Calculated properties

We ran r²SCAN on AlNb14Ta (No. 123) and found that its states at the Fermi level is 1.20 per eV per atom.
When HfTa2O7 (Pnna) is calculated with r²SCAN+rVV10, the density is 8.97 g/cm³, the energy above competing phases is 38 meV/atom and the cohesive energy is 7.64 eV/atom.
We ran r²SCAN on PtMn2Sc3Ge3 (No. 38) and found that its elastic constant (C11) is 183 GPa, its elastic constant (C12) is 58.0 GPa, its elastic constant (C13) is 84.6 GPa, its elastic constant (C22) is 178 GPa, its elastic constant (C23) is 65.6 GPa and its elastic constant (C33) is 197 GPa.
We ran HSE on the fluorine–vacancy complex (F_i–V_Ca) in CaF2 (No. 225) (remark: the host may rearrange around v_Ca–F_i(+2); the host may rearrange around v_Ca(+1); a lower state of v_Ca(+1) may be missing; the host may rearrange around F_i(+1)) and found that its binding energy (positive if they attract) (v_Ca(+1) + F_i(+1) → v_Ca–F_i(+2)) is 0.61 eV.
When Tb4N2Se3 (No. 12) is calculated with r²SCAN (remark: 4f levels left out), the energy above hull is 0.0 meV/atom and the density is 7.18 g/cm³.
When ordered Sc0.5Ga0.25Al0.25N (No. 8) is calculated with HSEsol, the calculated smallest direct gap is 2.590 eV.
When MoO2F2 (No. 63) is calculated with r²SCAN+rVV10, the gap slope with pressure is -32.8 meV/GPa, the calculated gap slope with log volume is 1.05 eV, the calculated least direct gap slope with log volume is 2.78 eV and the hydrostatic bulk modulus is 31.9 GPa.
We ran r²SCAN+U and HSE06 on rock-salt MnO (No. 225) and found that its static dielectric constant is 20.7. As measured, it has a static permittivity of 18.1 (single crystal, 300 K, 100 Hz to 10 MHz).
We ran r²SCAN on Tb3NS3 (No. 62) and found that its rms displacement along one axis at 298 K (Tb) is 0.081 Å, its rms displacement along one axis at 298 K (N) is 0.080 Å and its rms displacement along one axis at 298 K (S) is 0.088 Å.
When cubic Fe(110) deposited on tetragonal HfO2(100) is calculated with r²SCAN+rVV10 (remark: this method failed a lab check: work of separation), the work of separation is 1.61 J/m².
When IrNi4Co4 (No. 12) is calculated with r²SCAN, the states at Fermi level with spin-orbit coupling is 0.93 per eV per atom and the cohesive energy with spin-orbit coupling is 4.79 eV/atom.
We ran r²SCAN on Sc5PSe5 (No. 12) and found that its shear modulus is 52.1 GPa, its Young's modulus is 128 GPa, its Poisson ratio is 0.22, its density is 4.56 g/cm³, its hydrostatic bulk modulus is 76.6 GPa and its universal anisotropy index is 0.43.
When electrons in K2WO4 (C2/m) is calculated with r²SCAN + SOC, the highest power factor over relaxation time (300 K) is 3.2 ×10¹⁰ W/(m K² s), the highest power factor over relaxation time (600 K) is 8.3 ×10¹⁰ W/(m K² s) and the highest power factor over relaxation time (900 K) is 13 ×10¹⁰ W/(m K² s).
We ran r²SCAN on AuAgPd4 (No. 65) and found that its states at the Fermi level per eV per atom of its element (Pd 4d) is 1.22, its states at the Fermi level per eV per atom of its element (Ag 4d) is 0.092 and its states at the Fermi level per eV per atom of its element (Au 5d) is 0.32.
We ran BEEF-vdW on the neutral rubidium self-interstitial (Rb_i) in TiLiRb2Cl6 (No. 164) (relative to the pure elements, supercell of 30 atoms) (remark: doubtful: it includes the strain energy of another functional's geometry) and found that its formation energy is 0.19 eV.
We ran r²SCAN on the (010) surface of H-type La2Si2O7 (P-1) (ending in half a plane of O over O, from the bulk band edges) and found that its surface ionization energy is 7.56 eV.
We ran SOGGA11 on tetragonal SiS2 (No. 122) (under biaxial strain of -1.6% in the (110) plane) and found that its volume is 26.0 Å³ per atom. In the lab, unstrained SiS2 (I-42d) shows a volume of 21.34 Å³/atom (diffraction).
When SnBa2Te3 (No. 164) is calculated with r²SCAN+rVV10, the elastic constant (C11) is 59.7 GPa, the elastic constant (C12) is 17.4 GPa, the elastic constant (C13) is 29.1 GPa, the elastic constant (C33) is 53.9 GPa, the elastic constant (C44) is 31.8 GPa and the elastic constant (C14) is 14.5 GPa.
We ran r²SCAN on Cu4Ca4Si3 (No. 63) and found that its states at the Fermi level is 0.33 per eV per atom.
When TbTlTe2 (No. 166) is calculated with HSE (remark: 4f levels left out), the calculated band gap is 0.94 eV.
We ran GGA-PBEsol on CrTa2 (No. 129) and found that its lowest optical phonon at the zone centre (negative if imaginary) is 60.10 cm⁻¹.
We ran r²SCAN on Pd12SrP6 (No. 166) and found that its interband ε2 (3 eV) is 8.7 and its interband ε2 (5 eV) is 7.3.
When Be2Pd3Sr (No. 191) is calculated with r²SCAN, the mean Bader charge (Sr) is 1.37 e, the mean Bader charge (Pd) is -1.40 e and the mean Bader charge (Be) is 1.41 e.
When Cd2PdCa (No. 62) is calculated with r²SCAN, the volume is 22.3 Å³ per atom.
When KInSe (P63mc) is calculated with r²SCAN+rVV10, the volume is 32.6 Å³ per atom.
We ran r²SCAN+rVV10 on C16H6O10Ti2 (No. 98) and found that its elastic constant (C11) is 44.1 GPa, its elastic constant (C12) is 42.5 GPa, its elastic constant (C13) is 17.2 GPa, its elastic constant (C33) is 129 GPa, its elastic constant (C44) is 22.9 GPa and its elastic constant (C66) is 21.1 GPa.
When Y5SiS4 (No. 87) is calculated with Meep, on r²SCAN, the wire-grid extinction ratio at 248 nm is 22.3 dB and the wire-grid transmittance at 248 nm is 50 %.
We ran r²SCAN on Y2W2O9 (Pbcn) and found that its electron mass (along c) is 1.5 m_e, its electron mass (along b) is 4.2 m_e and its electron mass (along a) is 39 m_e.
We ran r²SCAN on Cs3CoFeWN4 (P-1) and found that its bulk modulus is 31 GPa.
We ran r²SCAN + SOC on AgMgGaTe3 (Cm) (remark: The undoped crystal's own electrons and holes change the coefficient by 10 μV/K or more up to 10¹⁸ per cm³ at 600 K and up to 10¹⁹ at 900 K, and the second set's often at heavier doping and lower temperature too. Those values, of which some even have their sign reversed, hang on the gap, and on giving electrons and holes the same relaxation time. r2SCAN usually makes a gap too narrow. HSE06 gives these bands a gap of 0.97 eV) and found that its undoped Seebeck coefficient (300 K) is -362 μV/K, its undoped Seebeck coefficient (600 K) is -196 μV/K and its undoped Seebeck coefficient (900 K) is -144 μV/K.
When Ga3Au4ScSr2 (No. 115) is calculated with r²SCAN, the quadrupole coupling size (Sc) is 12.4 MHz and the highest NQR line (Sc) is 2.65 MHz.
We ran r²SCAN on RuLaSr2O6 (No. 14) and found that its electron effective mass is 1.30 electron masses.